Benchmark for La5CoRe3O16 (P-1)

### Net moment
| source | value | notes |
|---|---|---|
| DFT (r2SCAN) | 0.2 μB/atom | calculated |
| r2SCAN+U | 0.04 μB/atom | calculated |
| PBE+U | 0.04 μB/atom | calculated |
| expt. | 0.052 μB | saturation moment per atom, powder, in a saturating field, 2 K, SQUID magnetization at 5 T |

### Volume
| source | value | notes |
|---|---|---|
| PBE+U | 13.2 Å³/atom | calculated |
| r2SCAN+U | 12.94 Å³/atom | calculated |
| expt. | 12.95 Å³/atom | diffraction |